{"formula": "NaNiF4", "sg": "Cmc21", "xc": "r2SCAN+U", "mass per unit volume [g cm⁻³]": 3.67, "decomposition energy (negative if stable) [meV/atom]": 51}
{"formula": "ordered Ge₁.₅Si₁.₅N₄", "sg": "Pm", "case": "-0.75% strain applied along the [010] axis", "xc": "LDA", "remark": "doubtful", "hole effective mass mh* harmonically averaged over directions [m_e]": 1.234}
{"formula": "Sr₃SnSe₄", "sg": "Cmc2₁", "xc": "r2SCAN+rVV10", "mass per unit volume [g cm⁻³]": 4.80, "decomposition energy (negative if stable) [meV/atom]": 5, "cohesion energy [eV atom⁻¹]": 4.42}
{"formula": "La2GaGe2", "sg": "Amm2", "xc": "r2SCAN", "mass per unit volume [g cm⁻³]": 6.58, "cohesion energy [eV atom⁻¹]": 4.57, "DOS(EF) [per eV per atom]": 0.45}
{"formula": "NaMnTe₂", "sg": "P312", "xc": "r2SCAN", "mass per unit volume [g cm⁻³]": 5.14, "decomposition energy (negative if stable) [meV/atom]": 96, "cohesion energy [eV atom⁻¹]": 2.87, "DOS(EF) [per eV per atom]": 0.32, "experiment": "NaMnTe2 (P3m1): density = 4.068 g/cm³ (single crystal, X-ray density, single-crystal X-ray diffraction)"}
{"formula": "CaRh₂Si₂", "sg": "I4/mmm", "xc": "r2SCAN+rVV10", "ΔEf [eV atom⁻¹]": -1.04}
{"formula": "RbNa₄PbSb", "sg": "R3m", "xc": "r2SCAN", "magnetic moment per atom [μ_B/atom]": 0.00}
{"formula": "Li₅GaSe₄", "sg": "I4̄2m", "xc": "HSE06", "calculated VBM–CBM gap [eV]": 3.11, "experiment": "Li5GaSe4 (monoclinic Li5GaS4-type, P21/m): band gap = 3.2 eV (powder, diffuse reflectance spectroscopy)"}
{"formula": "TiNbC2", "sg": "P4/mmm", "xc": "PET-OMAD-S (machine-learned potential)", "G_VRH [GPa]": 159.3, "VRH Young's modulus [GPa]": 395.9, "Γ-point frequency of the computational cell's topmost phonon branch [1/cm]": 619.8, "energy of mixing ΔE_mix (reference states: TiC and NbC, both in space group Fm3̄m) [meV/atom]": -39.84, "Hill-averaged Poisson ratio": 0.242, "polycrystalline longitudinal sound velocity [km s⁻¹]": 8.477}
{"formula": "Pb4SeS3", "sg": "Pm-3m", "xc": "PBE", "remark": "doubtful: it includes the strain energy of another functional's geometry", "energy of mixing ΔE_mix (reference states: PbSe and PbS, both in space group Fm3̄m) [meV/atom]": 9.310}
{"formula": "Cs₂MoO₂F₄", "sg": "Imm2", "xc": "r2SCAN", "ΔEf [eV atom⁻¹]": -2.80}
{"formula": "VTcCl6", "sg": "P-1", "xc": "r2SCAN+U", "mass per unit volume [g cm⁻³]": 3.14, "decomposition energy (negative if stable) [meV/atom]": 74}
{"formula": "alpha-BiB3O6", "sg": "C2", "xc": "rev-vdW-DF2", "calculated VBM–CBM gap [eV]": 3.74, "experiment": "band gap = 4.55 eV (single crystal)"}
{"formula": "CaTa2O6", "sg": "Pnma", "xc": "G₀W₀@r2SCAN", "smallest direct quasiparticle gap from G0W0 on top of r2SCAN [eV]": 5.55, "energy difference between the lowest direct and fundamental quasiparticle gaps (G₀W₀, r²SCAN starting point) [eV]": 0.00}
{"formula": "NaErS₂", "sg": "R3̄m", "xc": "r2SCAN", "V/N [Å^3/atom]": 22.0, "experiment": "volume = 22.11 Å³/atom (293 K, diffraction)"}
{"formula": "L12 LuAl₃", "xc": "PW91", "density of states N(E) averaged over approximately EF ± 0.2 eV [states/eV per atom]": 0.340, "G_VRH [GPa]": 61.19, "VRH Young's modulus [GPa]": 145.8, "c11 [GPa]": 159.0, "c12 [GPa]": 38.66, "c44 [GPa]": 61.89}